DFT results

Ca12Al14O33 in I-4, holes; HSE06+SOC (remark: The holes are so heavy that they may hop rather than move in bands, which the calculation assumes); Seebeck coefficient at 900 K and a carrier concentration of 1e+18 cm⁻³ 729 μV/K; Seebeck coefficient at 900 K and a carrier concentration of 1e+19 cm⁻³ 530 μV/K; Seebeck coefficient at 900 K and a carrier concentration of 1e+20 cm⁻³ 330 μV/K
MoSSe, P_S in a sheet, 1/12 substitution; r²SCAN+D3(BJ)-ATM; substitutional energy 2.02 eV
BeCdZn2S4 in Cm, monoclinic; DFT-PBEsol; lowest zone-center optical phonon frequency (negative if imaginary) 57.23 1/cm; average high-frequency dielectric constant 6.007; directionally averaged long-wavelength refractive index 2.451
Na2BaNiH8 in P-3m1; DFT-r2SCAN; theoretical band gap 1.00 eV
brownmillerite Sr2Fe2O5 in Pbcm, orthorhombic; r²SCAN+U; mean atomic volume 13.6 A^3/atom; vs experiment: Sr2Fe2O5 (Ima2): volume = 13.57 Å³/atom (diffraction)
CoNiIr4Si4 in P-3m1, 2 + 2 superlattice; DFT-PBEsol; formation energy per atom -0.60 eV/atom
NaBC in P6_3/mmc, hexagonal, +1.5% isotropic strain within the (0001) plane; DFT-r2SCAN; elastic strain energy 7.393 meV atom⁻¹; ⟨σ_∥⟩ (tension positive) 8.080 GPa
CuAsTe2 in Pnma, orthorhombic; r²SCAN+rVV10; second-order elastic constant C44 13.1 GPa; second-order elastic constant C55 15.8 GPa; second-order elastic constant C66 15.2 GPa
Sr2CuInO3S in P4/nmm, tetragonal; r²SCAN+SOC; spin splitting ΔE_VB 0.00 meV; valence-band spin-splitting constant 0.00 eV Å; CB spin splitting 0.00 meV; k-linear conduction-band spin-splitting coefficient 0.00 eV Å
VZn2Ga in P4/mmm, tetragonal; PBEsol+DMFT; highest long-lived on-site d-electron moment in the paramagnetic (PM) phase 0.318 μ_B; instantaneous d-shell moment (maximum over sites) 1.971 μ_B; QP mass enhancement 1.362
BeZn3Te4 in R3m, rhombohedral, shear strain of +6.75% between the [1-100] and [0001] directions; DFT-HSE06; theoretical band gap 2.34 eV
CoRh2IrO8 in P2/m, monoclinic; r²SCAN+U (remark: metallic, and in good metals electrons carry most of the heat); B/G 2.29; longitudinal speed of sound 6.97 km s⁻¹; transverse wave speed c_T 3.66 km s⁻¹; mean sound speed 4.09 km s⁻¹; Θ_D 565 K; κ_min 1.7 W m⁻¹ K⁻¹
Sm2TiO5 in Pnma; DFT-HSE06 (remark: 4f levels left out); theoretical E_g^dir 5.28 eV; vs experiment: Sm2TiO5 (Pnma): optical gap = 4.7 eV (film, 298 K, oxidised Sm/TiO2 bilayer on quartz, Tauc plot)
Sr3As2F in C2/c, monoclinic; DFT-HSE06; theoretical E_g^dir 1.67 eV; theoretical band gap with SOC 1.55 eV
C11H15Cl6NO3 in P21; r²SCAN+rVV10; N 2p orbital occupancy per atom 3.8; occupied N 2p band centre relative to the VBM -5.09 eV; Cl 3p orbital occupancy per atom 5.1; occupied Cl 3p band centre relative to the VBM -2.57 eV
SrYAgSe3 in P21/m; r²SCAN+rVV10; density of states effective mass for electrons 0.58 m_e; conduction band effective density of states N_c at room temperature 1.1e+19 cm^-3; energy of the next conduction band above the lowest one 0.38 eV; hole eff. mass 0.86 m_e; hole DOS effective mass 1.6 m_e; effective valence band density of states (300 K) 5.1e+19 cm^-3